DFT results

Calculations on Ga2Se3 (R3m) with r²SCAN+rVV10 yield an atomic volume of 23.4 Å³/atom. Experiment gives Ga2Se3 (Cc) a volume of 24.56 Å³/atom (diffraction).
Calculations on AlRu (P6_3/mmc) with DFT (PBEsol) yield an atomic volume of 13.8 Å³/atom. In the lab, AlRu (Pm-3m) shows a volume of 13.39 Å³/atom (diffraction).
Calculations on Na (R-3m) with MACE-MPA-0 (machine-learned potential) yield an atomic volume of 36.6 Å³/atom. Experiment gives Na (Im-3m) a volume of 37.98 Å³/atom (78 K, diffraction).
Calculations on RhPS4 (C2/m) with r²SCAN+D4 yield an atomic volume of 19.8 Å³/atom.
Calculations on Rb2PtC2 (P-3m1) (+1.5% biaxial strain in the (0001) plane) with DFT (PBEsol) yield an atomic volume of 26.5 Å³/atom. Measurements on unstrained Rb2PtC2 (P-3m1) find a volume of 26.08 Å³/atom (diffraction).
Calculations on Al4PtPd (P4/mmm) with DFT (r2SCAN) yield an atomic volume of 17.1 Å³/atom.
With DFT (PBE), we obtain for TlHo (Cmcm) an atomic volume of 28.5 Å³/atom. In the lab, TlHo (Pm-3m) shows a volume of 26.05 Å³/atom (diffraction).
With DFT (r2SCAN), we obtain for MnTlSe2 (I-4m2) an atomic volume of 26.3 Å³/atom.
Calculations on beta-cristobalite SiO2 (I-42d) ((001) in-plane biaxial strain of -3%) with non-SCC DFTB (tight binding) yield an atomic volume of 13.4 Å³/atom. In the lab, unstrained SiO2 (P3121) shows a volume of 12.62 Å³/atom (diffraction).
With DFT (r2SCAN), we obtain for RuV2 (P-3m1) an atomic volume of 13.3 Å³/atom.
Calculations on ZnSe (Fm-3m) with DFT (PBEsol) yield an atomic volume of 18.3 Å³/atom. In the lab, ZnSe (F-43m) shows a volume of 22.55 Å³/atom (diffraction).
Calculations on rock-salt InN (Fm-3m) with MACE-MPA-0 (machine-learned potential) yield an atomic volume of 12.9 Å³/atom. As measured, InN (P63mc) has a volume of 15.39 Å³/atom (diffraction).
With SevenNet-l3i5 (machine-learned potential), we obtain for rock-salt ZrN (Fm-3m) (at 5 GPa) an atomic volume of 12.0 Å³/atom. As measured, ZrN (Fm-3m) at ambient pressure has a volume of 11.99 Å³/atom (diffraction).
Calculations on Ir2SrGe (R-3m) with DFT (r2SCAN) yield an atomic volume of 22.3 Å³/atom.
Calculations on AcYS3 (Pnma) with r²SCAN+rVV10 yield an atomic volume of 24.8 Å³/atom.
With SCAN, we obtain for ordered Mg0.5Zn0.5O (P-4m2) ((100) in-plane biaxial strain of +1%) an atomic volume of 11.9 Å³/atom.
With DFT (r2SCAN), we obtain for Sc2CdS4 (Fd-3m) an atomic volume of 22.3 Å³/atom.
With r²SCAN+rVV10, we obtain for CaLi2TeI2 (I4/mmm) an atomic volume of 29.1 Å³/atom.
Calculations on CuLaBaTe3 (Cmcm) with DFT (PBE) yield an atomic volume of 34.0 Å³/atom. Measurements on CuLaBaTe3 (Pnma) find a volume of 32.60 Å³/atom (diffraction).
With PET-OMAD-S (machine-learned potential), we obtain for Zr3NbN4 (P-6m2) an atomic volume of 11.4 Å³/atom.
Calculations on double perovskite IrCaBa2O6 with r²SCAN+rVV10 yield an atomic volume of 14.5 Å³/atom. As measured, it has a volume of 14.63 Å³/atom (298 K, diffraction).
With DFT (r2SCAN), we obtain for CoCu6O8 (Fm-3m) an atomic volume of 12.1 Å³/atom.
Calculations on SnNiLa5As (Fmmm) with DFT (r2SCAN) yield an atomic volume of 29.9 Å³/atom.
Calculations on Cu2K3O4 (Cmcm) with DFT (r2SCAN) yield an atomic volume of 16.4 Å³/atom.